DFT (PBEsol) predicts that Sb3As5Te6 [Pm] (remark: doubtful: it relaxed to a cell whose proportions differ from the given one's by over 8%) has a volume of 27 Å3/atom.
r2SCAN+rVV10 predicts that rhombohedral WPtCl6 [R-3, rhombohedral] has a volume of 23 Å3/atom.
r2SCAN meta-GGA predicts that tetragonal BiAg2Ba5 [I4/mcm, tetragonal] has a volume of 41 Å3/atom.
In the lab, BiTa7O19 (P-6c2) shows a volume of 12.43 Å³/atom (diffraction). r2SCAN meta-GGA gives BiTa7O19 [P-6c2] a volume of 12 Å3/atom.
MACE-MPA-0 (machine-learned potential) gives Fe5RhNi2 [I4/mmm] a volume of 12 Å3/atom.
HSE06 hybrid DFT gives monoclinic W8Cu7PbO32 [C2, monoclinic] a volume of 11 Å3/atom.
DFT (PBEsol) gives MgCu4Sn [F-43m] (-0.75% uniaxial strain along [001]) a volume of 14 Å3/atom.
In the lab, Ca3PI3 (I4132) shows a volume of 33.35 Å³/atom (diffraction). r2SCAN+rVV10 predicts that Ca3PI3 [P21/m] has a volume of 33 Å3/atom.
Experimentally, Ir2P (Fm-3m) has a volume of 14.19 Å³/atom (diffraction). r2SCAN meta-GGA gives antifluorite diiridium phosphide a volume of 14 Å3/atom.
r2SCAN meta-GGA predicts that nowackiite (Zn3Cu6As4S12) has a volume of 19 Å3/atom.
r2SCAN+rVV10 gives monoclinic La2PNSe4 [P2_1, monoclinic] a volume of 24 Å3/atom.
SOGGA11 gives tetragonal ordered Sc0.5Al0.5N [P4/nmm, tetragonal] a volume of 10 Å3/atom.
r2SCAN meta-GGA predicts that trigonal Bi3Ni2Zr2K [P-3m1, trigonal] has a volume of 26 Å3/atom.
r2SCAN+rVV10 predicts that monoclinic UYK2Se4 [P2/m, monoclinic] has a volume of 29 Å3/atom.
r2SCAN meta-GGA gives monoclinic ZrSn2HfS8 [C2/m, monoclinic] a volume of 24 Å3/atom.
SOGGA11 gives Co3Pt5 [Cmmm] (spins alternating (100) planes) a volume of 14 Å3/atom.
AM05 predicts that LaHf2Zn3In6 [C2/m] has a volume of 21 Å3/atom.
In the lab, C2H5NO2 (P1) at ambient pressure shows a volume of 7.79 Å³/atom (290 K, diffraction). rVV10 gives triclinic C2H5NO2 [P1, triclinic] (at 4 GPa) a volume of 7 Å3/atom.
r2SCAN meta-GGA predicts that parkerite-type Bi2Rh3Se2 has a volume of 21 Å3/atom.
Experimentally, FeCl2 (R-3m) has a volume of 21.91 Å³/atom (diffraction). rVV10 gives FeCl2 [P21] (remark: not the ground state) a volume of 21 Å3/atom.
r2SCAN meta-GGA gives tetragonal BiVNbTi [I4/mmm, tetragonal] a volume of 18 Å3/atom.
In experiments on Nb6Ba3Si4O26 (P-62m), the volume is 14.19 Å³/atom (diffraction). r2SCAN meta-GGA gives trigonal Nb6Ba3Si4O26 [P31m, trigonal] (no spin) a volume of 14 Å3/atom.
PET-MAD-S 1.6 (machine-learned potential) predicts that tetragonal NbTl2RbSe4 [I-42m, tetragonal] has a volume of 33 Å3/atom.
As measured, WO3 (P4/nmm) has a volume of 13.83 Å³/atom (diffraction). DFT (PBEsol) predicts that monoclinic tungstia (WO3) [P2_1/c, monoclinic] has a volume of 13 Å3/atom.
r2SCAN meta-GGA predicts that monoclinic W3TiRb2O12 [C2, monoclinic] has a volume of 15 Å3/atom.
HSE12s+SOC predicts that rhombohedral TaYN2 [R-3m, rhombohedral] has a volume of 12 Å3/atom.
DFT-LDA predicts that 1T-silicon ditelluride has a volume of 26 Å3/atom.
r2SCAN+rVV10 gives tetragonal Ti3Te2 [I4/mmm, tetragonal] a volume of 22 Å3/atom.
r2SCAN+rVV10 predicts that tetragonal Ba8As5Se [I-4, tetragonal] has a volume of 35 Å3/atom.
r2SCAN meta-GGA gives a random alloy of SrSi0.625Ge0.375O3 [C2/c] a volume of 15 Å3/atom.
r2SCAN+rVV10 predicts that triclinic C9H12N4O4S [P-1, triclinic] has a volume of 10 Å3/atom.
DFT (PBEsol) gives tetragonal FeNb2B2 [P4/mbm, tetragonal] a volume of 11 Å3/atom.